zinc-blende InAs (F-43m): calculated and measured properties

TO phonon. Calculations give 209 cm⁻¹ with PBEsol, 199 cm⁻¹ with PBE, 213 cm⁻¹ with HSE06, 201 cm⁻¹ with B3LYP, 206 cm⁻¹ with LAK, 215 cm⁻¹ with PBE0, 204 cm⁻¹ with revTPSS, 208 cm⁻¹ with vdW-DF-cx, 213 cm⁻¹ with revPBE+D3, 210 cm⁻¹ with r2SCAN, 194 cm⁻¹ with revPBE, 215 cm⁻¹ with LDA, 196 cm⁻¹ with BEEF-vdW and 209 cm⁻¹ with PET-OMAD, harmonic, on a structure that the potential relaxed and DFT didn't. In the lab it is 6.57 THz, or 219 cm⁻¹ (cubic), 27 meV, or 218 cm⁻¹ (zincblende) and 210 cm⁻¹ (infrared reflection band edges).

Debye temperature. Calculations give 252 K with HSE06, 256 K with PBE0, 230 K with rev-vdW-DF2, 211.8 K with MACE-MPA-0 (machine-learned potential), 228 K with BEEF-vdW, 171 K with GFN1-xTB (tight binding), 231 K with vdW-DF-cx, 230 K with revPBE+D3, 245 K with r2SCAN, 233.5 K with PBE, 249 K with LAK, 230 K with optB86b-vdW, 236 K with PBEsol and 242 K with LDA. Measurements give 251 K (cubic) and 249 K (sphalerite).

C12. Calculations give 45.9 GPa with PBE0, 47.9 GPa with LDA, 43.86 GPa with r2SCAN, 37.33 GPa with PBE, 41.5 GPa with AM05, 44.2 GPa with MS2, 44.4 GPa with HSE06, 28.7 GPa with BLYP, 43 GPa with PBE+D3, 44.47 GPa with PBEsol, 45.2 GPa with SCAN, 45.49 GPa with PET-MAD-S 1.6 (machine-learned potential), 50.1 GPa with r2SCAN0 and 33.8 GPa with revPBE. Experiment gives 45.3 GPa (cubic, 298 K), 45.26 GPa (zincblende, 298 K, n-type, ultrasound), 45.4 GPa (single crystal, 293 K, ultrasonic) and 45 GPa.

LO phonon. Calculations give 248 cm⁻¹ with HSE06+D3, 242 cm⁻¹ with HSEsol and 236 cm⁻¹ with HSE06. Experiment gives 243 cm⁻¹ (zincblende, 298 K) and 243.3 cm⁻¹.

Electronic dielectric constant. Calculations give 11.9 with HSE06, 13.79 with r2SCAN, 11.3 with HSE06+D3, 12.09 with HSEsol and 11.94 with HSE06, on the structure from r2SCAN+rVV10. Measurements give 11.7, 11.8 (300 K) and 12.31 (zincblende).

Formation energy. Calculations give -0.387 eV/atom with B3LYP, -0.366 eV/atom with PBE0, -0.21 eV/atom with rev-vdW-DF2, -0.284 eV/atom with BLYP, -0.176 eV/atom with PBE+D3, -0.199 eV/atom with PBEsol, -0.39 eV/atom with PET-OMATPES (a learned potential that was trained on r2SCAN), at its own relaxed structure and not DFT's, -0.39 eV/atom with r2SCAN, -0.231 eV/atom with RPBE, -0.234 eV/atom with PET-OMat (a learned potential that was trained on PBE), at its own relaxed structure and not DFT's, -0.244 eV/atom with PBE, -0.205 eV/atom with LDA, -0.348 eV/atom with HSE06 and -0.237 eV/atom with vdW-DF2. Experiment gives -56.8 kJ/mol, or -0.294 eV/atom (formation enthalpy, 298 K).

Volume. Calculations give 28.09 Å³/atom with r2SCAN+D3, 30.23 Å³/atom with BEEF-vdW, 28.53 Å³/atom with PET-OMATPES (a learned potential that was trained on r2SCAN), at its own relaxed structure and not DFT's, 28.5 Å³/atom with HSE06, 29.34 Å³/atom with PW91, 29.33 Å³/atom with RPBE+D3, 28.99 Å³/atom with rev-vdW-DF2, 28.5 Å³/atom with r2SCAN, 29.64 Å³/atom with PBE, 28.39 Å³/atom with PBE0, 28.25 Å³/atom with PBEsol, 28.37 Å³/atom with AM05, 27.37 Å³/atom with LDA and 28.35 Å³/atom with PBEsol, at 300 K with vibrations, on the crystal relaxed again in that. Experiment gives 27.79 Å³/atom (diffraction).

Band gap. Calculations give 0.38 eV with evGW0, on the r2SCAN+rVV10 structure, 0.51 eV with GW (G0W0@HSE06), 0.30 eV with B3PW91, 0.08 eV with r2SCAN, 0.00 eV with WC, 0.42 eV with HSE06, 0.00 eV with r2SCAN with spin-orbit coupling, on the r2SCAN+rVV10 structure, 0.34 eV with G0W0@r2SCAN, 0.75 eV with PBE0, 0.00 eV with LDA, 0.16 eV with r2SCAN+D3(BJ), 0.60 eV with HSE06+D3, 0.60 eV with mBJ and 0.00 eV with PBE. In the lab it is 0.35 eV (zincblende, 300 K), 0.36 eV (sphalerite, at Γ), 0.35 eV (300 K) and 0.42 eV (zinc blende).

Shear modulus. Calculations give 13.84 GPa with GFN1-xTB (tight binding), 25.5 GPa with PBE+D3, 25.23 GPa with PBE, 25.1 GPa with vdW-DF3-opt2, 29 GPa with r2SCAN, 29.9 GPa with HSE06, 28.11 GPa with LDA, 24.7 GPa with revPBE, 26.52 GPa with PBEsol, 26.31 GPa with PET-OMAD-S (machine-learned potential), 23.46 GPa with PET-MAD-S 1.6 (machine-learned potential), 30.7 GPa with PBE0, 25.1 GPa with optB86b-vdW and 27.3 GPa with AM05. In the lab it is 28 GPa and 30.5 GPa (isotropic average).

Heat capacity at 300 K. Calculations give 47.78 J/(K mol InAs) with PET-OMAD-S (machine-learned potential), 47.96 J/(K mol InAs) with PBE, 47.6 J/(K mol InAs) with r2SCAN+rVV10 and 47.7 J/(K mol InAs) with PBEsol. In the lab it is 47.78 J/(mol K) (heat capacity, cubic), 47.8 J/(mol K) (heat capacity, sphalerite, 298.2 K) and 47.4 J/(mol K) (heat capacity, 300 K).